GW (G₀W₀@HSE06) gives Zn2Mg2SSe3 in P3m1, No. 156 a computed smallest direct gap of 3.567 eV.

DFT (PBEsol) predicts that fergusonite LaNbO4 in C2/c has a computed smallest direct gap of 3.811 eV. Measurements on it find a band gap of 4.35 eV (monoclinic fergusonite, powder, UV-vis diffuse reflectance).

HISS+SOC gives AgCuCdGeS4 in I-4, No. 82 a computed smallest direct gap of 2.002 eV.

r2SCAN+D3(BJ) predicts that SrHfNb2O8 in P-3m1, No. 164 has a computed smallest direct gap of 4.892 eV.

M05-2X gives Ca4AsBiO in I4mm, No. 107 (at the lattice parameters of Ca4AsSbO) a computed smallest direct gap of 4.628 eV.

DD-PBE0 predicts that CuNCO in P2_1/m, No. 11 has a computed smallest direct gap of 5.101 eV.

HISS predicts that the (10-10) surface of Na2ThF6 in P321 (20.7 Å film) has a computed smallest direct gap of 9.643 eV.

HSE06 hybrid DFT gives Ba2SrZr2SnO9 in P-3m1, No. 164 a computed smallest direct gap of 5.750 eV and a hole mass (harmonic mean over directions) of 1.172 m_e.

HSE06 hybrid DFT gives Mg7CdO8 in Pmmm (on the lattice of Mg7ZnO8) a computed smallest direct gap of 5.689 eV.

DD-PBE0 predicts that C32H34N2O2S2 in P-1, No. 2 (pressure: 1.5 GPa) has a computed smallest direct gap of 2.282 eV.

HSE06 hybrid DFT predicts that Ca2Ta2O7 in Fd-3m, No. 227 ((001) in-plane biaxial strain of +1%) has a computed smallest direct gap of 3.730 eV, a hole mass (harmonic mean over directions) of 1.755 m_e, an energy relative to the unstrained cell of 2.338 meV/atom and a mean in-plane stress, positive in tension of 3.142 GPa.

HSE06 hybrid DFT gives FeGa2 in Fddd, No. 70 a computed smallest direct gap of 1.137 eV.